## SrRh2B2 (Fddd, #70), holes
r²SCAN with spin–orbit coupling results
remark: The undoped crystal's own electrons and holes change the coefficient by 10 μV/K or more up to 10²¹ per cm³ at 300 K, up to 10²¹ at 600 K and up to 10²¹ at 900 K, and the second set's often at heavier doping and lower temperature too. Those values hang on the overlap, and on giving electrons and holes the same relaxation time. r2SCAN can close a real gap. HSE06 gives these bands no gap
Seebeck coefficient (1e+18 cm⁻³ doping, 900 K): 21 μV/K
Seebeck coefficient (1e+19 cm⁻³ doping, 900 K): 21 μV/K
Seebeck coefficient (1e+20 cm⁻³ doping, 900 K): 22 μV/K
Seebeck coefficient (1e+21 cm⁻³ doping, 900 K): 32 μV/K

## SrBiO2Cl (Cmcm, #63)
AMSET without the carriers' screening of phonons (r²SCAN's bands fitted to HSE06's, with spin-orbit coupling) results
electron mobility at 900 K (AMSET): 1 cm² V⁻¹ s⁻¹
AMSET-calculated power factor (PF) at 900 K, maximised over electron concentration: 3.9 μW/(cm K²)
n-type Seebeck coefficient S (10¹⁹ cm⁻³, 900 K, AMSET): -537 μV/K
zT_max (n-type, 900 K, assumed κ_lat): 0.30
second-best-axis μ_n at 900 K computed with AMSET: 1 cm² V⁻¹ s⁻¹
Fröhlich scattering rate for electrons in the pristine material at 900 K: 1022.1 per ps

## X2-Y2SiO5 (C2/c)
HSEsol results
computed minimum direct band gap: 6.46 eV
observed: optical gap = 6.69 eV (8 K)

## RhSi on top of AlAs(001)
r²SCAN with HSE06 band edges results
remark: this method failed a lab check: a barrier's change between two contacts on one III–V crystal; this method failed a lab check: a barrier's change between two nitrides or other such compounds on Si or Ge
barrier height Φ_Bn: 0.90 eV
barrier height Φ_Bp: 1.09 eV

## Ga2O3(010) (β-gallia structure) with a CuZn(110) overlayer
r²SCAN+rVV10 results
remark: this method failed a lab check: a work of adhesion's change between two substrates
work of interfacial separation per unit area: 1.78 J/m²
work of adhesion (lesser of the work of separation and twice the metal surface energy): 1.78 J/m²
angle of contact: 84 deg

## CrRu3 (Pm-3m, #221)
PBEsol results
density of states within about 0.2 eV of the Fermi energy: 1.056 states/eV per atom
mean Fermi velocity ⟨v_F⟩: 4.466 10⁵ m/s

## CaZrO3 (Cmcm, #63), calculated at 600 K
r2SCAN results
lattice thermal conductivity (κ_l) along [100]: 5.7 W/m-K
phonon thermal conductivity along b: 2.0 W/m-K
c-axis lattice thermal conductivity: 3.1 W/m-K

## La4Sn2Br3 (P-3m1, #164)
optB86b-vdW results
energy barrier for interlayer sliding: 2.58 meV/Å²
interlayer sliding barrier (at the harder gap if there are two): 2.58 meV/Å²

## skutterudite EuRu4Sb12
LAK results
unit-cell parameter a: 9.510 Å
observed: a = 9.282 Å (X-ray diffraction)

## Ru4NiAl3Ge2 (C2/m, #12)
r2SCAN results
Ge–neighbour distance averaged over the 8 closest atoms: 2.553 Å
Al–neighbour distance averaged over the 8 closest atoms: 2.581 Å

## Pd6SiSb2 (P-62m, #189), Sb-121 Moessbauer spectrometry
r2SCAN results
Sb Mössbauer shift δ (w.r.t. InSb): 0.39 mm/s
quadrupole coupling eQV_zz at the Sb site: -5.24 mm/s
electric field gradient V_zz at Sb: 11.9 ×10²¹ V/m²
electric field gradient asymmetry η at the antimony nucleus: 0.00

## CsBe2I5 (C2, #5), neutral Be vacancy, 32 atoms per supercell
DD-r²SCANH results
computed widest band gap in the vicinity of the Fermi level: 3.039 eV
computed ε(lowest unoccupied) − ε(highest occupied): 2.690 eV

## CsLiSO4 (Pnma, #62), interstitial H atom
HSE06 results
remark: The perfect crystal gains by a distortion that a defect or a carrier set off in another calculation, so it is probably unstable at 0 K, and these numbers are for the undistorted form
ε(+1/-1) − E_v: 4.60 eV
E_c − ε(+1/-1): 2.52 eV

## LiCa3OsO6 (R-3c, #167), neutral Li vacancy, Li-rich growth conditions
r2SCAN results
unrelaxed formation energy E_f: 3.63 eV

## Ti2MnIr2PdAl2 (P-4m2, #115), +1.6% (001) biaxial strain
r2SCAN results
remark: doubtful
E_strained − E_unstrained: 5.067 meV/atom

## Sr2MgZn2Sn2(PO4)4 (P1, #1)
r²SCAN shifted to the HSE06 gap results
computed excess of the optical onset over the energy gap: 0.18 eV
direct optical absorption onset E_onset at 10 μm⁻¹: 2.77 eV
absorption coefficient at 589 nm from direct transitions: 0.00 per μm
ideal solar cell efficiency for a 0.5 μm thick absorber with direct absorption only: 7.1 %

## Sr2MgZn4Sn3 (100) surface (P-4m2, #115), SrMgZn2Sn-terminated, with SrZn2Sn2 beneath
r2SCAN results
work function Φ: 3.68 eV

## AgHg2InS4 (010) surface (Cm, #8), t_film = 4.1 Å
PBEsol results
surface electron affinity (EA): 4.06 eV

## HfGe2TiO8 (Cmm2, #35)
r2SCAN results
remark: without LO-TO splitting
highest phonon wavenumber at q = 0 (without LO–TO splitting): 833 cm⁻¹

## Y3Ag2Sn (Cmmm)
r2SCAN results
electric field gradient V_zz at Ag: -1.94 ×10²¹ V/m²
electric field gradient asymmetry η at the silver nucleus: 0.66
electric field gradient V_zz at Sn: -3.91 ×10²¹ V/m²
electric field gradient asymmetry η at the tin nucleus: 0.30

## monazite-type SrSeO4, Li dopant on a Sr site, in equilibrium with the host's decomposition products
r²SCAN with HSE06 band edges results
formation energy at the VBM for charge state +1: 1.95 eV
formation energy at the VBM for charge state 0: 2.55 eV
formation energy at the VBM for charge state -1: 4.27 eV

## Mg2Pt3Cu (Cmmm, #65)
r2SCAN results
remark: metallic, and in good metals electrons carry most of the heat
Pugh's ratio B/G: 2.32
longitudinal wave speed c_L: 4.38 km s⁻¹
transverse speed of sound: 2.29 km s⁻¹
Debye sound velocity v_D: 2.56 km s⁻¹
θ_D: 312 K
lower limit of lattice thermal conductivity: 0.83 W/m-K

## CaCo2O4 (Cmcm, #63)
HSE06 results
computed band gap E_g: 2.76 eV

## crystalline Mo3HfN4 on amorphous HfO2, with 7 O/nm² at the interface
r²SCAN with HSE06 band edges results
remark: a learned potential made the glass; doubtful
barrier height Φ_Bp: 2.576 eV